formula	symmetry	case	observed	functional	remark	result
amorphous Nb67Ti33 oxide	-	-	-	r2SCAN with HSE06's shift	a learned potential made the glass	calculated Tauc band gap 4.119 eV; index of refraction at 633 nm 2.241
Am₂BaSi₂S₈	Cc, monoclinic	-	-	r2SCAN meta-GGA	-	energy above the convex hull 16 meV atom⁻¹; cohesive energy 4.59 eV atom⁻¹; theoretical density 4.81 g cm⁻³; E_form (SOC) -1.561 eV atom⁻¹
Pd₆Y₂Si	Fm3̄m, cubic	-	-	r2SCAN meta-GGA	-	4d orbital population per Y atom (occupied states) 1.8; yttrium 4d band centre (filled states only, Fermi level at zero) -3.30 eV; 4d orbital population per Pd atom (occupied states) 9.3; palladium 4d band centre (filled states only, Fermi level at zero) -3.49 eV; 3p orbital population per Si atom (occupied states) 2.9; silicon 3p band centre (filled states only, Fermi level at zero) -4.14 eV
gold monosulfide (AuS)	P2₁/c, monoclinic	-	-	r2SCAN+rVV10	-	theoretical density 9.06 g cm⁻³; energy relative to competing phases 7 meV atom⁻¹; cohesive energy 3.53 eV atom⁻¹
double perovskite strontium nickel tungstate	I4/m, tetragonal	-	band gap = 3.17 eV (powder, diffuse reflectance), optical gap = 3.17 eV (from a Tauc plot for direct transitions, at room temperature, by diffuse reflectance, on a powder)	HSE06 hybrid DFT	-	calculated smallest direct band-gap energy Eg,dir 4.38 eV; calculated band gap including spin-orbit coupling 4.30 eV
CuCsF₃	I4/mcm, tetragonal	-	-	r2SCAN+U	-	theoretical density 5.19 g cm⁻³; energy relative to competing phases 4 meV atom⁻¹
AuAg₄La	F4̄3m, cubic	-	-	r2SCAN meta-GGA	-	principal EFG component Vzz at the La site 0.00 ×10²¹ V/m²; principal EFG component Vzz at the Ag site -8.62 ×10²¹ V/m²; EFG asymmetry parameter η at the Ag site 0.00; principal EFG component Vzz at the Au site 0.00 ×10²¹ V/m²
Pb₃WS₄Se₄	R3m, rhombohedral	on the lattice of WSn3S4Se4	-	r2SCAN meta-GGA	-	density of states within about 0.4 eV of the Fermi energy 0.468 states/eV per atom
Na3CuH4	I-42m	-	-	HSE06 hybrid DFT	-	calculated smallest direct band-gap energy Eg,dir 3.51 eV; theoretical density 2.09 g cm⁻³
InCuSiS₄	I4̄, tetragonal	-	-	r2SCAN meta-GGA	-	aa component of the lattice thermal conductivity tensor at 300 K (BTE with r2SCAN force constants) 6.94 W m⁻¹ K⁻¹; BTE-calculated b-direction phonon thermal conductivity κph at 300 K in r2SCAN 6.94 W m⁻¹ K⁻¹; c-axis lattice thermal conductivity at 300 K from the Boltzmann transport equation with r2SCAN 9.65 W m⁻¹ K⁻¹; κ-weighted median phonon MFP (r2SCAN, BTE, 300 K) 158.6 nm; lattice contribution to the thermal conductivity at 300 K (directional average, single isotope per element, r2SCAN + BTE) 7.89 W m⁻¹ K⁻¹; relative weight of four-phonon processes in the scattering of heat-conducting phonons at 300 K (r2SCAN Boltzmann transport) 15.4 %
rhodium vanadate (RhVO₄)	Cmcm, orthorhombic	at 600 K	-	r2SCAN meta-GGA	-	phononic part of the thermal conductivity for heat flow along the crystallographic a axis 13 W m⁻¹ K⁻¹; κ_lat (b axis) 12 W m⁻¹ K⁻¹; lattice thermal conductivity along [001] 19 W m⁻¹ K⁻¹
YCaTeSe	R3m, rhombohedral	-	-	r2SCAN+rVV10	-	color coordinate L* 40; redness (a*) 3; CIELAB b* -14; CIELAB chroma C* 15
YMg2	Fd-3m	-	-	r2SCAN meta-GGA	-	principal EFG component Vzz at the Y site 0.00 ×10²¹ V/m²; principal EFG component Vzz at the Mg site 0.64 ×10²¹ V/m²; EFG asymmetry parameter η at the Mg site 0.00; size of the Mg NMR quadrupolar coupling CQ 3.10 MHz; highest pure quadrupole resonance frequency of magnesium 0.931 MHz
BaLaInO4	P21/c	-	-	r2SCAN meta-GGA	-	G 46.6 GPa; elastic modulus 122 GPa; Poisson ratio 0.31; theoretical density 6.62 g cm⁻³; K 109 GPa; universal elastic anisotropy (AU) 0.33
YAg₂RbCl₆	R3, rhombohedral	-	-	r2SCAN+rVV10	-	V/N 27.2 A^3/atom
Zn₂Hg₂CdSe₅	R3m, rhombohedral	-	-	DFT (PBEsol)	-	second-order elastic constant C44 15.62 GPa; Poisson's ratio (Hill) 0.354; polycrystalline longitudinal sound velocity 3.445 km s⁻¹; transverse elastic wave velocity in the polycrystal 1.639 km s⁻¹; Debye temperature from elastic constants 185.2 K
fluorite americium dioxide	-	-	-	r2SCAN meta-GGA	-	unscreened Drude plasma energy 3.10 eV; first (lowest) plasmon energy 5.96 eV; solar absorptance of an opaque sample 68 %; T_vis of a 10 nm film 88 %; mean imaginary dielectric constant ε₂ due to interband transitions at wavelengths of 800 to 2500 nm 6.2
K2ScNpSe4	P2/m	-	-	r2SCAN+rVV10 shifted to the HSE06 gap	-	calculated onset energy in excess of the band gap Eg 0.04 eV; photon energy at which the direct absorption coefficient reaches 10 μm⁻¹ 2.06 eV; direct absorption coefficient at 589 nm 13 per μm; ideal solar cell efficiency η (thickness L = 0.5 μm, direct absorption) 30.4 %
eta6-Cu5Sn4	C2	-	-	r2SCAN meta-GGA	-	calculated band gap including spin-orbit coupling 0.00 eV
Ir₅Sc₂GeB₂	P4/mbm, tetragonal	-	-	r2SCAN meta-GGA	-	ρλ figure of merit along the worst transport axis 63.6 ×10⁻¹⁶ Ω m²
BAs(111)A (F4̄3m) with a TaO₂(110) (P4₂/mnm) overlayer, coincidence cell 3	-	-	-	r2SCAN+rVV10	this method failed a lab check: work of separation	separation work 1.70 J/m2
WV₃S₆	P6₃22, hexagonal	-	-	r2SCAN meta-GGA	-	energy above the convex hull 234 meV atom⁻¹; cohesive energy 4.92 eV atom⁻¹; theoretical density 5.43 g cm⁻³; E_form (SOC) -0.946 eV atom⁻¹
LaBiO2S	P21/m	-	-	r2SCAN + spin-orbit coupling	-	valence-band spin splitting 0.00 meV; k-linear spin-splitting coefficient of the valence band 0.00 eV Å; conduction-band spin splitting 0.00 meV; spin-splitting coefficient α for conduction electrons 0.00 eV Å
V₂Cu₂BaO₈	I4̄2d, tetragonal	-	-	r2SCAN+U	-	principal EFG component Vzz at the Cu site -17.2 ×10²¹ V/m²; EFG asymmetry parameter η at the Cu site 0.13; size of the Cu NMR quadrupolar coupling CQ 91.6 MHz; highest pure quadrupole resonance frequency of copper 45.9 MHz
(100) AgCsF₃ surface	I4/mcm, tetragonal	outermost layer F, subsurface CsAgF	-	r2SCAN meta-GGA	-	shift of the outer F atoms toward the vacuum, relative to the slab midplane -0.20 Å
Al₄NiYGe₂	R3̄m, rhombohedral	-	-	r2SCAN meta-GGA	-	interband imaginary permittivity ε″ at 0.5 eV 20; interband imaginary permittivity ε″ at 0.75 eV 27; interband imaginary permittivity ε″ at 1 eV 18; interband imaginary permittivity ε″ at 1.25 eV 15; interband imaginary permittivity ε″ at 1.5 eV 14; interband imaginary permittivity ε″ at 2 eV 21
Ti₂MnO₅	C2/c, monoclinic	at 600 K	-	r2SCAN+U	-	frequency below which phonons contribute 50% of κL in 100 nm grains 90 cm^-1; frequency below which phonons contribute 90% of κL in 100 nm grains 348 cm^-1
Cu₂Ni₅W	I4/mmm, tetragonal	-	-	r2SCAN meta-GGA	-	unscreened Drude plasma energy 3.38 eV; −ε1/ε2 at 633 nm 0.25; solar absorptance of an opaque sample 34 %; T_vis of a 10 nm film 12 %; spectral width of the hyperbolic regime 0.00 eV; mean imaginary dielectric constant ε₂ due to interband transitions at wavelengths of 800 to 2500 nm 54
NpNaRb₂Se₄	P2/m, monoclinic	-	-	r2SCAN+rVV10	-	formation energy from the elements -1.40 eV atom⁻¹
VW₃C₂N₂	R3̄m, rhombohedral	-	-	PET-OMat-S (machine-learned potential)	-	minimum optical phonon frequency ω_min at the Γ point (imaginary modes negative) -134.3 cm^-1
AuK₂CsO₂	Pnma, orthorhombic	-	-	HSE06 hybrid DFT	-	ε_inf 3.24; index of refraction (n) 1.80; refractive index anisotropy (Δn) 0.102; below-gap reflectance 0.082; electronic polarizability 14.6 Å³ per formula unit
BiNi₆La₁₂	Im3̄, cubic	-	-	r2SCAN meta-GGA	-	Fermi-level density of states 1.21 per eV per atom